{"formula": "PdTe2", "sg": "P-3m1", "case": "+2.4% biaxial strain in the (0001) plane", "experiment": "unstrained PdTe2 (CdI2 type, P-3m1): resistivity = 60 μΩ cm (ceramic, 300 K, electrical resistivity); unstrained PdTe2 (P-3m1): electron–phonon coupling constant = 0.59 (polycrystal, by McMillan's formula, McMillan formula with mu* = 0.13); unstrained PdTe2 (layered transition metal dichalcogenide, P-3m1): resistivity = 44 μΩ cm (single crystal, in the basal plane, 295 K, four-point resistivity)", "xc": "r2SCAN meta-GGA", "lowest optical phonon frequency at Γ (imaginary shown as negative) [cm^-1]": 65.20, "basal-plane resistivity due to electron-phonon scattering at room temperature [μΩ-cm]": 25.10, "phonon contribution to the c-axis resistivity at room temperature [μΩ-cm]": 30.70, "electron-phonon coupling strength λ": 0.602, "electronic MFP λe (T = 300 K) [nm]": 6.017}
{"formula": "SnZnO2", "sg": "I-42d", "xc": "SevenNet-0 (machine-learned potential)", "lowest optical phonon frequency at Γ (imaginary shown as negative) [cm^-1]": -187.2}
{"formula": "α-Ti", "case": "-2.4% biaxial strain in the (0001) plane, other dimensions held", "xc": "GFN1-xTB (tight binding)", "lowest optical phonon frequency at Γ (imaginary shown as negative) [cm^-1]": 152.7}
{"formula": "Ti2TaNbC4", "sg": "P4/mmm", "xc": "DFT (PBEsol)", "lowest optical phonon frequency at Γ (imaginary shown as negative) [cm^-1]": 134.5, "basal-plane resistivity due to electron-phonon scattering at room temperature [μΩ-cm]": 15.21, "phonon contribution to the c-axis resistivity at room temperature [μΩ-cm]": 22.21, "electron-phonon coupling strength λ": 0.492, "electronic MFP λe (T = 300 K) [nm]": 6.877}
{"formula": "PdAuSiSb", "sg": "P3m1", "xc": "PET-OMAD-S (machine-learned potential)", "lowest optical phonon frequency at Γ (imaginary shown as negative) [cm^-1]": 51.29}
{"formula": "InAl3As4", "sg": "P-43m", "xc": "DFT (PBEsol)", "lowest optical phonon frequency at Γ (imaginary shown as negative) [cm^-1]": 65.90, "κl,avg (300 K) [W m⁻¹ K⁻¹]": 24.19, "directionally averaged lattice thermal conductivity at room temperature without isotope scattering [W m⁻¹ K⁻¹]": 24.23}
{"formula": "CsO", "sg": "Immm", "case": "+2.4% biaxial strain in the (001) plane", "xc": "DFT (PBEsol)", "lowest optical phonon frequency at Γ (imaginary shown as negative) [cm^-1]": 63.92}
{"formula": "Hf2ZrNbN4", "sg": "I-4m2", "xc": "DFT (PBEsol)", "lowest optical phonon frequency at Γ (imaginary shown as negative) [cm^-1]": 128.7, "basal-plane resistivity due to electron-phonon scattering at room temperature [μΩ-cm]": 26.61, "phonon contribution to the c-axis resistivity at room temperature [μΩ-cm]": 34.38, "electron-phonon coupling strength λ": 1.493, "electronic MFP λe (T = 300 K) [nm]": 2.693}
{"formula": "LiZnPS4", "sg": "I-4", "xc": "DFT (PBEsol)", "lowest optical phonon frequency at Γ (imaginary shown as negative) [cm^-1]": 79.17, "κl,avg (300 K) [W m⁻¹ K⁻¹]": 3.854, "lattice contribution to the thermal conductivity normal to the c axis at room temperature [W m⁻¹ K⁻¹]": 3.550, "lattice thermal conductivity κL along c at room temperature [W m⁻¹ K⁻¹]": 4.464, "directionally averaged lattice thermal conductivity at room temperature without isotope scattering [W m⁻¹ K⁻¹]": 3.885}
{"formula": "hcp Cd", "xc": "DFT (PBEsol)", "lowest optical phonon frequency at Γ (imaginary shown as negative) [cm^-1]": 36.01}
{"formula": "orthorhombic FeS2", "experiment": "FeS2 (pyrite, Pa-3): thermal conductivity = 38.9 W/(m K) (single crystal, 295 K)", "xc": "DFT (PBEsol)", "lowest optical phonon frequency at Γ (imaginary shown as negative) [cm^-1]": 209.0, "κl,avg (300 K) [W m⁻¹ K⁻¹]": 69.24, "directionally averaged lattice thermal conductivity at room temperature without isotope scattering [W m⁻¹ K⁻¹]": 75.41}
{"formula": "TiNb2Ru3", "sg": "P4/mmm", "xc": "PET-OMAD-S (machine-learned potential)", "lowest optical phonon frequency at Γ (imaginary shown as negative) [cm^-1]": 70.77}
{"formula": "TiHfCP", "sg": "P3m1", "xc": "DFT (PBEsol)", "lowest optical phonon frequency at Γ (imaginary shown as negative) [cm^-1]": 184.3}
{"formula": "RhIrAgCu", "sg": "P3m1", "xc": "DFT (PBEsol)", "lowest optical phonon frequency at Γ (imaginary shown as negative) [cm^-1]": 57.50, "basal-plane resistivity due to electron-phonon scattering at room temperature [μΩ-cm]": 11.73, "phonon contribution to the c-axis resistivity at room temperature [μΩ-cm]": 12.90, "electron-phonon coupling strength λ": 0.296, "electronic MFP λe (T = 300 K) [nm]": 7.272}
{"formula": "HgZn3S4", "sg": "P3m1", "case": "-1.5% biaxial strain in the (0001) plane", "xc": "DFT (PBE)", "lowest optical phonon frequency at Γ (imaginary shown as negative) [cm^-1]": 30.44}
{"formula": "CaZn2P2", "sg": "P-3m1", "experiment": "thermal conductivity = 3.3 W/(m K) (295 K, experimental lattice thermal conductivity)", "xc": "DFT (PBEsol)", "lowest optical phonon frequency at Γ (imaginary shown as negative) [cm^-1]": 92.61, "κl,avg (300 K) [W m⁻¹ K⁻¹]": 6.753, "lattice contribution to the thermal conductivity normal to the c axis at room temperature [W m⁻¹ K⁻¹]": 7.653, "lattice thermal conductivity κL along c at room temperature [W m⁻¹ K⁻¹]": 4.952, "directionally averaged lattice thermal conductivity at room temperature without isotope scattering [W m⁻¹ K⁻¹]": 6.970}
{"formula": "half-Heusler LuNiSb", "experiment": "thermal conductivity = 5.9 W/(m K) (polycrystal, 300 K, less the electrons' part, laser flash)", "xc": "PET-OMat-S (machine-learned potential)", "lowest optical phonon frequency at Γ (imaginary shown as negative) [cm^-1]": 155.3, "κl,avg (300 K) [W m⁻¹ K⁻¹]": 10.71, "directionally averaged lattice thermal conductivity at room temperature without isotope scattering [W m⁻¹ K⁻¹]": 10.90}
{"formula": "calcite (CaCO3)", "experiment": "thermal conductivity = 4.5 W/(m K) (calcite, ceramic, 298 K), thermal conductivity = 0.046 W/(cm K) (single crystal, in the basal plane, at 273 or 293 K), thermal conductivity = 3.7 W/(m K) (along c, 295 K, laser-flash diffusivity times literature heat capacity and density)", "xc": "DFT (PBEsol)", "lowest optical phonon frequency at Γ (imaginary shown as negative) [cm^-1]": 98.33, "κl,avg (300 K) [W m⁻¹ K⁻¹]": 3.051, "lattice contribution to the thermal conductivity normal to the c axis at room temperature [W m⁻¹ K⁻¹]": 3.047, "lattice thermal conductivity κL along c at room temperature [W m⁻¹ K⁻¹]": 3.059, "directionally averaged lattice thermal conductivity at room temperature without isotope scattering [W m⁻¹ K⁻¹]": 3.059}
{"formula": "AgO", "sg": "P42/mmc", "case": "-0.75% biaxial strain in the (001) plane", "xc": "DFT-LDA", "lowest optical phonon frequency at Γ (imaginary shown as negative) [cm^-1]": 118.8}
{"formula": "HfSiO4", "sg": "Cmmm", "case": "on the lattice of TiSiO4", "experiment": "unstrained HfSiO4 (phase not stated): electronic permittivity = 3.8", "xc": "DFT (PBEsol)", "lowest optical phonon frequency at Γ (imaginary shown as negative) [cm^-1]": -81.13, "orientationally averaged electronic relative permittivity εr,∞": 4.294, "n_avg (long-wavelength limit, mean over directions)": 2.072}
{"formula": "CaPbF6", "sg": "Fm-3m", "xc": "DFT (PBEsol)", "lowest optical phonon frequency at Γ (imaginary shown as negative) [cm^-1]": -38.98}
{"formula": "Ca2LiGe", "sg": "F-43m", "xc": "DFT (PBE)", "lowest optical phonon frequency at Γ (imaginary shown as negative) [cm^-1]": 95.64}
{"formula": "MoWO5", "sg": "I4mm", "xc": "PET-OMAD-S (machine-learned potential)", "lowest optical phonon frequency at Γ (imaginary shown as negative) [cm^-1]": -97.34}
{"formula": "AlBNP", "sg": "P3m1", "case": "+1.6% biaxial strain in the (0001) plane", "xc": "DFT (PBEsol)", "lowest optical phonon frequency at Γ (imaginary shown as negative) [cm^-1]": 175.8, "κl,avg (300 K) [W m⁻¹ K⁻¹]": 159.9, "lattice contribution to the thermal conductivity normal to the c axis at room temperature [W m⁻¹ K⁻¹]": 184.1, "lattice thermal conductivity κL along c at room temperature [W m⁻¹ K⁻¹]": 111.5, "directionally averaged lattice thermal conductivity at room temperature without isotope scattering [W m⁻¹ K⁻¹]": 163.2}